Calculated properties

anti-Ruddlesden-Popper Ca4Sb2O [I4/mmm], neutral O vacancy, O-rich by r2SCAN+rVV10 → defect formation energy 6.79 eV
monoclinic HfO₂, -1% equibiaxial strain in (010) by HSE06 → calculated smallest direct gap 5.789 eV [lab value: unstrained HfO2 (monoclinic, P21/c): smallest direct gap 5.61 eV (powder, 300 K, diffuse reflectance)]
WC-type ZrTe(101̄0)/rock-salt MgO(100) by r2SCAN+rVV10 (remark: this method failed a lab check: work of separation) → work of separation 0.34 J/m²
AgHg₂AlTe₄ [I4̄2m, #121], Te-site N (N_Te) by r2SCAN+rVV10 with HSE06 band edges → transition level above valence band (0/-1) 0.02 eV, transition level below conduction band (0/-1) 0.95 eV
L12 VRh₃, ε_[001] = +1.2%, uniaxial by HISS → calculated band gap 0.00 eV
AlRuF₆ [R3̄, #148] by r²SCAN → bulk over shear modulus 1.06, longitudinal sound speed 4.94 km/s, transverse sound speed 3.19 km/s, mean sound speed 3.50 km/s, Debye temperature 463 K, minimum lattice thermal conductivity 1.2 W/(m K)
B2 HoMg(110)/trigonal SiO₂(101̄0) Schottky contact by r2SCAN+rVV10 with HSE06 band edges (remark: this method failed a lab check: a barrier's change between two metals on one substrate; 4f levels left out) → electron barrier 2.47 eV, hole barrier 5.39 eV
SrCaNiWO₆ [Pc, #7] by r2SCAN+U and HSE06 → elastic constant (C46) 0.6 GPa
Pd₃Cu₇ [C2/m, #12] by r²SCAN (remark: metallic, and in good metals electrons carry most of the heat) → bulk over shear modulus 3.18, longitudinal sound speed 4.89 km/s, transverse sound speed 2.30 km/s, mean sound speed 2.59 km/s, Debye temperature 332 K, minimum lattice thermal conductivity 0.98 W/(m K)
BaCaBiAsO6 [R3] by SOGGA11 (remark: doubtful: it includes the strain energy of another functional's geometry) → energy of formation -1.48 eV per atom
KSO₃Cl [P3̄m1, #164] by r²SCAN → distance to the next valence band 0.00 eV
ZnGa₂TeSe₃ [P1, #1], holes in the valence band by r2SCAN with spin–orbit coupling → Seebeck coefficient at 900 K (doping 1e+18 per cm³) 654 μV/K, Seebeck coefficient at 900 K (doping 1e+19 per cm³) 457 μV/K, Seebeck coefficient at 900 K (doping 1e+20 per cm³) 270 μV/K, Seebeck coefficient at 900 K (doping 1e+21 per cm³) 126 μV/K
Dy2Zn(SO4)2(TeO3)2 [P-1] by HSE06 (remark: 4f levels left out) → calculated band gap 5.83 eV
Sb₂Se₂Te [R3̄m, #166], [112̄0], [0001] shear strain component = +1.5% by rVV10 → lowest optical phonon at the zone centre (negative if imaginary) 41.52 cm⁻¹
Mg₄Rh₅Sn [P4/mmm, #123] by r²SCAN → mean Bader charge (Mg) 1.59 e, mean Bader charge (Rh) -1.42 e, mean Bader charge (Sn) 0.75 e
Ir [I4/mmm, #139] by GGA-PBEsol → density of states within about 0.2 eV of the Fermi level 1.188 states/eV per atom, mean Fermi velocity 6.515 10⁵ m/s